First-principles data

| formula | symmetry | system | method | cell volume per atom [Å3/atom] | measured |
|---|---|---|---|---|---|
| monoclinic TcSe2O6 | #14 | - | r²SCAN | 15.9 | - |
| VCr2 | Fd-3m | - | HISS | 11.9 | - |
| cubic Mg2Sc6O | #225 | - | PBEsol | 20.3 | - |
| AcInO3 | Pnma | - | HSE06 | 14.6 | - |
| ScNbCN | P-6m2 | - | vdW-DF3-opt2 | 11.2 | - |
| monoclinic PbNiK2O4 | #10 | alternating spin-up and spin-down (100) planes | PBEsol | 13.8 | - |
| monoclinic AlAgCsF6 | #5 | - | r²SCAN | 18.5 | AlAgCsF6 (Pnma): volume = 15.37 Å³/atom (diffraction) |
| cubic AlMgCu6 | #225 | - | r²SCAN | 12.4 | - |